Mn has no positive electron affinity: its atomic anion is unbound. Lu has an electron affinity of 0.24 eV. Tables give the electron affinity of Ba as 0.14 eV. In the gas phase, At has an electron affinity of 2.42 eV as a free atom. The electron affinity of Cr is 0.68 eV. The electron affinity of Sc is 0.18 eV.